Calculated properties

Ba2H6Pt in I4/mmm
functional: HSE06
calculated electronic band gap: 2.01 eV

CdInLiO3 in Imm2
functional: r2SCAN
clamped-ion dielectric permittivity ε(∞): 4.48
minimum optical vibrational frequency: 106 cm⁻¹
max. Gamma-point phonon frequency (incl. LO/TO splitting): 604 cm⁻¹
in-phase vibration frequency of Li and its periodic replicas: 302 cm⁻¹

LaH (lanthanum monohydride) in Fm-3m
functional: r2SCAN+rVV10
mass density: 6.50 g/cm3
formation energy with respect to competing phases: 37 meV atom⁻¹
E_coh: 3.81 eV per atom
density of states at the Fermi level: 0.36 per eV per atom

SbZr3 in I-4
functional: r2SCAN
degree of current spin polarization (negative when minority-spin dominated): 0.0 %
lowest Drude plasma frequency in any crystal direction: 1.18 eV
maximum plasma frequency over all directions: 1.47 eV
electron mean free path–resistivity product λρ_0: 50.2 10⁻¹⁶ Ω m²
ρλ along the best axis: 40.7 10⁻¹⁶ Ω m²
ρ × λ (worst-case axis): 56.8 10⁻¹⁶ Ω m²

Nb3CN2 in I4/mmm
functional: PET-OMat-S (machine-learned potential)
average volume per atom: 11.3 A^3/atom

Al12O21Sr8Te2 in Pm
functional: r2SCAN with independent particles and HSE06's gap, at 589 nm
refractive-index anisotropy Δn at 589 nm (when below the direct energy gap): 0.062
index of refraction at λ = 589 nm (if hν is below the direct bandgap): 1.88

BaKP in F-43m
functional: r2SCAN
high-frequency dielectric constant ε∞ (r2SCAN): 5.44

Al3As2GaN2 in P-4m2
functional: PBEsol
minimum optical phonon frequency ω_min at the Γ point (imaginary modes negative): 69.90 cm⁻¹
isotropic average of the lattice thermal conductivity tensor at 300 K: 16.58 W m⁻¹ K⁻¹
phonon thermal conductivity κph in the plane normal to c at 300 K: 20.49 W m⁻¹ K⁻¹
c-axis κ_lat at 300 K: 8.757 W m⁻¹ K⁻¹
mean phonon thermal conductivity κph at 300 K, excluding phonon-isotope scattering: 16.64 W m⁻¹ K⁻¹

Al4As3Sb in I-42m
functional: GFN1-xTB (tight binding)
G_VRH: 24.59 GPa
E_Hill: 65.90 GPa
C11: 89.46 GPa
C12: 58.29 GPa
C13: 58.34 GPa
C33: 88.63 GPa

O3-NaO2Sc in R-3m
functional: PBEsol
unit-cell edge length a: 3.142 Å
lattice constant c: 16.19 Å
mass density: 3.597 g/cm3
⟨dNN⟩: 2.195 Å
distance from sodium to the closest atom in its first coordination shell: 2.419 Å
maximum first-shell bond length around sodium: 2.419 Å
lab value: a = 3.166, c = 16.27 Å (diffraction)

matlockite-type BrFPb, with the lattice vectors of PbFCl
functional: PBEsol
calculated minimum direct band gap: 2.474 eV

rock-salt barium selenide in Fm-3m, +2% equibiaxial strain in (001)
functional: SCAN
E(ε) − E(0): 7.703 meV atom⁻¹
half-trace of the in-plane stress tensor (compression negative): 1.741 GPa

AlB2-type yttrium disilicide
functional: rSCAN
DOS within ~0.2 eV of EF: 0.550 states/eV per atom

Ba2Mn2SnAs4 in P-4m2
functional: r2SCAN+rVV10
mass density: 5.75 g/cm3
E_coh: 3.88 eV per atom

H4Ir2LaLu in Amm2, element: H
functional: PET-MAD, harmonic (on a structure that the potential relaxed and DFT didn't)
wavenumber of the lowest-lying q = 0 optical phonon computed with an ML potential (negative for an unstable mode): 79 cm⁻¹
MLIP highest zone-center phonon frequency without the non-analytical correction: 1850 cm⁻¹
lowest phonon frequency at cell-doubling wavevectors from a machine-learning potential (negative if imaginary): 46 cm⁻¹
imaginary soft-mode frequency from an ML potential (most negative value, 0 if none): 0 cm⁻¹
maximum phonon frequency (machine-learning potential): 1878 cm⁻¹
⟨ωph⟩ (ML potential): 629 cm⁻¹

Rb4Au9 in R-3m
functional: r2SCAN
average volume per atom: 26.2 A^3/atom

H2ILiSe in Pmma
functional: derived from perturbation theory for the dielectric response (r2SCAN)
Δn (in-plane): 0.118

CdCl2-type nickel chloride in R-3m
functional: r2SCAN+U
total magnetic moment per atom: 0.00 μ_B/atom

Ca2GePd3 in R-3m
functional: r2SCAN
total magnetic moment per atom: 0.00 μ_B/atom

wurtzite CdSe in P63mc, +2.4% biaxial strain in the (0001) plane
functional: HSE06
calculated minimum direct band gap: 1.063 eV
lab value: unstrained CdSe (P63mc): band gap 1.74 eV (300 K)

As4Li2Mg2Mn3 in I-42m
functional: r2SCAN+rVV10
mass density: 3.98 g/cm3
formation energy with respect to competing phases: 25 meV atom⁻¹
E_coh: 3.33 eV per atom

CsClO3 (cesium chlorate) in R3m
functional: r2SCAN0
total magnetic moment per atom: 0.00 μ_B/atom

wurtzite zinc oxide in P6_3mc
functional: PBEsol
unit-cell edge length a: 3.237 Å
lattice constant c: 5.225 Å
mass density: 5.698 g/cm3
⟨dNN⟩: 1.973 Å
distance from zinc to the closest atom in its first coordination shell: 1.973 Å
maximum first-shell bond length around zinc: 1.980 Å
lab value: a = 3.25, c = 5.206 Å (wurtzite, powder, biosynthesised at pH 12, crystallite size about 15 nm, X-ray diffraction), density 5.7 g/cm³ (zincite)

ScN in Fm-3m
functional: WC
DOS within ~0.4 eV of EF: 0.041 states/eV per atom

betaII-lithium manganese silicate
functional: r2SCAN+U
mass density: 3.19 g/cm3
formation energy with respect to competing phases: -34 meV atom⁻¹

wurtzite boron phosphide, P = 8 GPa
functional: PBEsol
unit-cell edge length a: 3.133 Å
lattice constant c: 5.201 Å
mass density: 3.138 g/cm3
⟨dNN⟩: 1.924 Å
distance from phosphorus to the closest atom in its first coordination shell: 1.924 Å
maximum first-shell bond length around phosphorus: 1.944 Å
lab value: BP (cubic, F-43m) at ambient pressure: density 2.97 g/cm³ (theoretical density)

Li2O in Fm-3m, -2% biaxial strain in the (001) plane
functional: PBEsol
minimum optical phonon frequency ω_min at the Γ point (imaginary modes negative): 475.3 cm⁻¹
isotropic average of the lattice thermal conductivity tensor at 300 K: 25.61 W m⁻¹ K⁻¹
phonon thermal conductivity κph in the plane normal to c at 300 K: 25.15 W m⁻¹ K⁻¹
c-axis κ_lat at 300 K: 26.52 W m⁻¹ K⁻¹
mean phonon thermal conductivity κph at 300 K, excluding phonon-isotope scattering: 26.62 W m⁻¹ K⁻¹

cubic perovskite lithium barium fluoride, P = 4 GPa
functional: PBEsol
calculated minimum direct band gap: 6.667 eV
lab value: LiBaF3 (Pm-3m) at ambient pressure: band gap 9.8 eV

Pt3Au in I4/mmm
functional: r2SCAN
average volume per atom: 15.8 A^3/atom

HgPo2Ra in I4/mcm
functional: r2SCAN+rVV10
mass density: 9.48 g/cm3
E_coh: 2.72 eV per atom

VWN2 in Imm2, (100) surface, 5.6 Å film
functional: r2SCAN+SOC
DOS within ~0.2 eV of EF: 0.645 states/eV per atom

Ag2AuIn in P-3m1
functional: PBEsol+D3(BJ)
formation energy per atom: 0.00 eV per atom